Computed values

| Compound | Space group | Case | experimental value | Method | Remark | Result |
|---|---|---|---|---|---|---|
| Ce2Ni7P4 | Pmn21 | - | - | r2SCAN | - | resistivity–mean free path product along the worst axis 50.5 ×10⁻¹⁶ Ω m² |
| K<sub>2</sub>Fe<sub>2</sub>NpO<sub>6</sub> | Cm, #8 | - | - | r²SCAN+U | - | calculated energy band gap 1.55 eV |
| α-SnS(100) surface | - | top layer Sn, then S, from the bulk band edges | surface ionisation energy 4.71 eV (single crystal, (100) face, XPS valence band edge and secondary electron cutoff) | HSE06 | - | surface ionization energy 4.64 eV |
| MgCdTe2 | P-4m2 | As on Te's site | - | the study of a defect (r²SCAN+rVV10, against HSE06's band edges, with one trapped carrier's self-interaction removed) | - | defect formation energy E<sub>f</sub> (E<sub>F</sub> at midgap, most favorable chemical potentials) 0.56 eV |
| IrK₂RbH₆ | Fm3̄m | - | - | HSE06 | - | calculated minimum vertical gap between the valence and conduction bands 4.72 eV; calculated fundamental gap including spin–orbit effects 4.35 eV; calculated E<sub>g</sub>^dir (with SOC) 4.37 eV |
| ScTa2Ru2 | Cmcm | - | - | r2SCAN | - | σ<sub>abs</sub>/V for a small spherical nanoparticle in water at λ = 400–700 nm 8.4 μm²/μm³; σ<sub>abs</sub>/V for a small spherical nanoparticle in water at λ = 700–1350 nm 3.7 μm²/μm³ |
| Pt<sub>6</sub>ZnSn | P4/mmm, #123 | - | - | r2SCAN | metallic, and in good metals electrons carry most of the heat | Pugh ratio (K/G) 3.09; speed of sound (longitudinal) 4.24 km/s; speed of sound (transverse waves) 2.02 km/s; average speed of sound 2.27 km/s; Debye temp. 271 K; κ<sub>L</sub>,min 0.74 W/m·K |
| cubic CsMnF3 | Pm-3m | - | - | r²SCAN+U | - | density ρ 5.00 g/cc; signed distance to the hull of all other phases (positive above) -15 meV/atom |
| DyPd2Ge | Pnma | - | - | r2SCAN | - | elastic modulus c<sub>44</sub> 39.3 GPa; elastic modulus c<sub>55</sub> 54.8 GPa; elastic modulus c<sub>66</sub> 52.9 GPa |
| delafossite ScCuO<sub>2</sub> | R-3m, #166 | uniaxially strained by -1.2% along [0001] | unstrained ScCuO2 (R-3m): volume 12.75 Å³/atom (diffraction) | rigid-ion Morse (force field) | - | volume per atom 12.7 A^3/atom |
| PrFe<sub>4</sub>As<sub>12</sub> | Im-3, #204 | - | ordered moment 1.59 μB (filled skutterudite, for Pr, 2 K, in 0.5 T along [001]) | PBEsol | - | largest local spin magnetic moment μ<sub>spin</sub> 1.898 Bohr magnetons |
| HfO<sub>2</sub> | Pca2<sub>1</sub>, #29 | Al<sub>Hf</sub>-Ta<sub>Hf</sub> complex | - | HSE06 | some electrons of Al_Hf–Ta_Hf(-6) may be the host's own; Al_Hf–Ta_Hf(-6) may not be converged | metastable charge-state transition level (−6/−7) referenced to the VBM 6.06 eV; metastable charge-state transition level (−6/−7) under the CBM 0.02 eV |
| MgCdScN | P2/m, #10 | - | - | HSE06 | - | calculated energy band gap 0.00 eV |
| Ti<sub>3</sub>VGe<sub>2</sub>C<sub>2</sub> | P3m1, #156 | - | - | r2SCAN | - | Ti 3d orbital occupancy per atom 2.9; band center ε_3d − E<sub>F</sub> of occupied Ti states -2.73 eV; V 3d orbital occupancy per atom 3.9; band center ε_3d − E<sub>F</sub> of occupied V states -2.57 eV; Ge 4s orbital occupancy per atom 1.5; band center ε_4s − E<sub>F</sub> of occupied Ge states -8.85 eV |
| BiGaSe<sub>3</sub> | Ama2, #40 | - | - | r²SCAN+rVV10 | without LO-TO splitting | highest Γ-point phonon frequency 275 1/cm |
| RbSrTiBr<sub>6</sub> | Cc, #9 | - | - | r²SCAN+U+rVV10 | - | electron effective mass 12.00 m_e |
| MgMo<sub>2</sub>O<sub>7</sub> | P2<sub>1</sub>, #4 | mobile electrons | - | r²SCAN + spin-orbit coupling | The electrons are so heavy that they may hop rather than move in bands, which the calculation assumes | maximum S²σ/τ at room temperature 4.5 ×10¹⁰ W/(m K² s); maximum S²σ/τ at 600 K 4.5 ×10¹⁰ W/(m K² s); maximum S²σ/τ at 900 K 4.1 ×10¹⁰ W/(m K² s) |
| Rb5KF6 | C2/m | - | - | r2SCAN | - | energy above the convex hull 4 meV/atom; cohesive energy 3.70 eV atom⁻¹; density ρ 3.69 g/cc |
| NiCuBi<sub>2</sub> | P-3m1, #164 | - | - | r2SCAN | - | reflectance at 450 nm 63 %; reflectance at 550 nm 66 %; reflectance at 633 nm 70 %; reflectance at 650 nm 70 % |
| NbCoSi | Pnma, #62 | - | - | r2SCAN | - | unscreened plasma energy ħω_pl 1.6 eV; ⟨v_F²⟩^(1/2) 0.23 ×10⁶ m/s; total density of states at E<sub>F</sub> (spin up + spin down) 0.25 per eV per atom; electron-phonon coupling strength 0.11; electron–phonon transport coupling constant λ<sub>tr</sub> 0.12; phonon energy at which the cumulative transport electron-phonon coupling reaches half its total 27 meV |
| FeNbMoO<sub>6</sub> | P4<sub>2</sub>nm, #102 | - | - | r²SCAN+U | - | basal-plane hole effective mass 5.0 m_e |
| Sr<sub>2</sub>CN<sub>2</sub>BrI | Cm, #8 | keeping the Ba<sub>2</sub>CN<sub>2</sub>BrI lattice | - | r2SCAN | - | softest optical mode frequency at q = 0 (negative if unstable) 49.44 1/cm; average electronic part of the relative permittivity 3.026; long-wavelength index of refraction (isotropic average) 1.739 |
| Mn<sub>2</sub>ZrF<sub>8</sub> | C2/m, #12 | - | - | r²SCAN+U | - | average spin moment m<sub>s</sub> per Mn site including the moments it induces 5 Bohr magnetons |
| monolayer Bi<sub>2</sub>Se<sub>3</sub> in contact with Y(0001) | - | - | - | r²SCAN+rVV10 | the sheet didn't stay whole | ideal work of separation (unrelaxed) 5.24 J/m^2; height of the monolayer above the substrate surface 1.86 angstrom; contact work function 3.37 eV; vacuum level with the sheet relative to that without it 1.42 eV |
| Ba2TiPoO6 | Fm-3m | - | - | DD-r²SCANH with spin-orbit coupling | - | calculated energy band gap 2.90 eV |
| GdCoGe<sub>3</sub> | I4mm, #107 | - | - | PBEsol+SOC | - | calculated energy band gap 0.00 eV |
| Ag<sub>2</sub>Al<sub>2</sub>SSe<sub>3</sub> | C2, #5 | uniaxial [100] strain of +3.6%, laterally clamped | - | PBEsol | - | softest optical mode frequency at q = 0 (negative if unstable) 30.30 1/cm |
| TiIrGa | P-62m | - | - | r2SCAN | - | total solar absorptance of an opaque surface 45 %; luminous transmittance T<sub>lum</sub> for a 10 nm thin film 13 %; width of the hyperbolic region 0.00 eV; average interband contribution to Im(ε) in the 800–2500 nm range 16 |
| La<sub>2</sub>Ni<sub>3</sub>PdP<sub>4</sub> | P-4m2, #115 | - | - | HSE06 | - | calculated energy band gap 0.00 eV |
| C<sub>12</sub>H<sub>16</sub>CoN<sub>2</sub>O<sub>8</sub> | Imm2, #44 | - | volume 8.90 Å³/atom (298 K, diffraction) | r²SCAN+rVV10 | - | volume per atom 8.7 A^3/atom |
| Ga2AlAsSe3 | Cm | (20-1) surface | - | r²SCAN+rVV10 | - | surface formation energy 0.65 J/m^2 |
| BaCa2Ga2 | I4/mmm | - | - | r2SCAN | - | heat of formation -0.36 eV atom⁻¹ |